C₁₂H₁₇NO₃ in P-1
functional: HSE06
calculated min. direct gap: 6.11 eV
calculated band gap in the presence of spin-orbit coupling: 6.11 eV

Rb₃ZnF₇ in P4/mbm
functional: HSE06
calculated min. direct gap: 0.34 eV

K3Na3Nb8O15(PO4)5 in R32
functional: r2SCAN
calculated min. direct gap: 0.11 eV

C₁₂H₁₅NO₆ in P2₁
functional: HSE06
calculated min. direct gap: 4.22 eV
calculated band gap in the presence of spin-orbit coupling: 4.23 eV

PbNiO3 in R3c
functional: HSE06
calculated min. direct gap: 1.19 eV
calculated band gap in the presence of spin-orbit coupling: 1.03 eV

Ba2CaSeO6 in Fm-3m
functional: GW (G0W0 from r2SCAN)
calculated min. direct gap: 4.93 eV
quasiparticle weight at the valence band maximum: 0.77
QP renormalization factor Z_CBM: 0.82
calculated band gap in the presence of spin-orbit coupling: 4.93 eV
calculated lowest direct bandgap including spin-orbit interaction: 4.93 eV

Li₇Cu₂N₃ in R-3m
functional: HSE06
calculated min. direct gap: 1.69 eV
calculated band gap in the presence of spin-orbit coupling: 1.05 eV

chalcopyrite copper aluminium diselenide
functional: HSE06
calculated min. direct gap: 2.28 eV
calculated band gap in the presence of spin-orbit coupling: 2.24 eV
lab value: band gap 2.71 eV (chalcopyrite), band gap 2.7 eV (chalcopyrite, 298 K)

half-Heusler LiMgBi
functional: HSE06
calculated min. direct gap: 1.12 eV
lab value: band gap 0.4 eV (antifluorite type)

K₂ReI₂Cl₄ in I4/mmm
functional: HSE06
calculated min. direct gap: 2.95 eV

Cu₂ReCl₆ in P-31c
functional: HSE06
calculated min. direct gap: 2.34 eV

Mn15O20Br6 in Fm-3m
functional: HSE06
calculated min. direct gap: 1.45 eV

KIrO₂ in R-3m
functional: HSE06
calculated min. direct gap: 3.75 eV

C₁₉H₁₂ClF₃O₃ in P-1
functional: HSE06
calculated min. direct gap: 2.92 eV
calculated band gap in the presence of spin-orbit coupling: 2.86 eV

P-phase sodium niobium oxide in Pbcm
functional: HSE06+D3
calculated min. direct gap: 3.95 eV
lab value: smallest direct gap 4.45 eV (295 K, spectroscopic ellipsometry)

LiSH in Ama2
functional: HSE06
calculated min. direct gap: 4.66 eV
calculated band gap in the presence of spin-orbit coupling: 4.66 eV